DFT results

Crystal; Space group; Case; lab value; Theory; Remark; Result
Sc4AuC3; P63/mmc; -; -; r²SCAN; -; DOS at E_F with SOC 0.32 per eV per atom
C₉H₁₄O₂; P2₁; -; -; r2SCAN+rVV10; -; elastic constant C46 -1.9 GPa
BaVS3; Cc; at 600 K; -; r²SCAN; -; "median group velocity v_g of the heat carriers in the direction of maximum thermal conductivity 1.5 km/s; median relaxation time of heat-carrying phonons along the highest-κ direction 0.77 ps"
V6Mo5Si; Immm; -; -; r²SCAN; metallic, and in good metals electrons carry most of the heat; "B/G 2.72; longitudinal wave speed c_L 6.55 km/s; transverse sound velocity 3.25 km/s; average sound velocity 3.65 km/s; θ_D 450 K; minimum lattice thermal conductivity κ_min 1.2 W/m-K"
Ti₂RhAu; P4/mmm; -; -; r²SCAN; -; "reflectivity for light of wavelength 450 nm 48 %; reflectivity for light of wavelength 550 nm 47 %; reflectivity for light of wavelength 633 nm 56 %; reflectivity for light of wavelength 650 nm 58 %"
Ti₃Se₄; P6₃/m; -; -; r²SCAN; -; "mean atoms-in-molecules (AIM) basin volume for Ti 10.4 Å3; mean atoms-in-molecules (AIM) basin volume for Se 28.2 Å3"
Cu₂Al; I4/mmm; at the lattice parameters of Ni₂Al; -; r²SCAN; doubtful; K_0 197 GPa
Cr₃Mn₃B₈; Pmm2; -; -; r²SCAN; -; formation energy from the elements -0.34 eV per atom
Heusler Co2TiAl; Fm-3m; -; formation enthalpy -220 kJ/mol (powder, 298 K, high-temperature direct synthesis calorimetry); revPBE; -; formation energy from the elements -0.60 eV per atom
orpiment (As₂S₃); -; -; As2S3 (phase not stated): smallest direct gap 2.8 eV (single crystal, absorption); vdW-DF2; -; computed minimum direct band gap 2.02 eV
PbCuHgO4; Imma; -; -; r²SCAN; -; magnitude of the Cu spin magnetic moment with spin-orbit coupling 0.64 μB
InGaAl₂P₂Sb₂; P2; +2.4% isotropic strain within the (001) plane; -; HSE06; -; softest optical mode frequency at q = 0 (negative if unstable) 63.96 1/cm
BaYb(CN2)Cl2; Cm; -; -; r²SCAN; -; "electron DOS effective mass 0.84 m₀; effective DOS N_c (T = 300 K) 1.9e+19 cm⁻³; splitting between the lowest and second-lowest conduction bands 0.28 eV; m_dh* 45 m₀; valence band effective density of states N_v at 300 K 7.5e+21 cm⁻³; VB1–VB2 splitting 0.01 eV"
Ag2CuPTe4; I-4; holes; -; r2SCAN+SOC; The undoped crystal's own electrons and holes change the coefficient by 10 μV/K or more up to 10¹⁹ per cm³ at 300 K, up to 10²⁰ at 600 K and up to 10²⁰ at 900 K, and the second set's often at heavier doping and lower temperature too. Those values hang on the overlap, and on giving electrons and holes the same relaxation time. r2SCAN can close a real gap. HSE06 gives these bands a gap of 0.37 eV; "600 K Seebeck coefficient when doped to 1e+18 carriers per cubic centimeter 14 μV K⁻¹; 600 K Seebeck coefficient when doped to 1e+19 carriers per cubic centimeter 31 μV K⁻¹; 600 K Seebeck coefficient when doped to 1e+20 carriers per cubic centimeter 117 μV K⁻¹; 600 K Seebeck coefficient when doped to 1e+21 carriers per cubic centimeter 75 μV K⁻¹"
P41212 SiO2(100) on P4/nmm AgLaOS(102); -; -; -; r2SCAN+rVV10; -; minimum distance across the interface d_min 1.62 Å
Cu₁₃Ta₄Ni₂WS₂₀; P-42m; -; -; r2SCAN+rVV10; the magnetic order is undecided; net magnetization 0.03 μB/atom
HfₓZr₁₋ₓS₃ (x = 0.1); P2₁/m; chemically disordered alloy; -; HSE06; -; "gap from the valence-band maximum to the Γ-point conduction-band edge 2.03 eV; band gap to the lowest conduction band at (0.5, 0, 0) on the Brillouin zone boundary 2.43 eV"
Nb₂Mn; I4/mmm; -; -; GGA-PBEsol; -; K_0 216 GPa
BaIn₂Te₄; I422; -; -; r²SCAN; -; "shear modulus G 14 GPa; Young's modulus of elasticity 34 GPa"
CuMg₂V₂O₈; P2₁/c; -; -; r²SCAN; -; "valence band effective density of states N_v at 300 K 3.2e+20 cm⁻³; ΔE to next VB (same spin) 0.00 eV; energy separation between the spin-up and spin-down valence-band maxima 0.07 eV"
SbP₃Se₉; Cc; -; -; r2SCAN+rVV10 shifted to the HSE06 gap; -; "computed onset–gap separation (E_onset − E_gap) 0.09 eV; threshold energy for direct absorption of 10 per micrometer 2.22 eV; linear absorption coefficient (direct transitions, 589 nm) 7.6 per μm; ideal solar cell efficiency for a 0.5 μm thick absorber with direct absorption only 23.2 %"
ordered W₀.₇₅Mo₀.₂₅; Fm-3m; -; -; PBEsol+SOC; -; "temperature coefficient of resistivity at 300 K 0.37 % per K; electrical resistivity at 77 K 0.83 μΩ-cm; 300 K resistivity of a 8 nm line along the most conductive of the three axes 18 μΩ-cm; current-weighted average electron MFP ⟨ℓ⟩ at 300 K 15 nm; Drude scattering time τ at 300 K 16 fs; electronic heat conductivity λ_e at 300 K by the Wiedemann–Franz–Lorenz law 110 W/m-K"
Be₂PN₃; Cmc2₁; interstitial N, at the chemical potential limit most favorable to the defect; -; r2SCAN with HSE06 band edges; -; "formation energy E_f of the defect with charge -2 for a Fermi level at the top of the valence band 16.20 eV; formation energy E_f of the defect with charge -3 for a Fermi level at the top of the valence band 21.14 eV"
Gd5Si3; P63/mcm; -; -; r²SCAN; -; net magnetization 4.75 μB/atom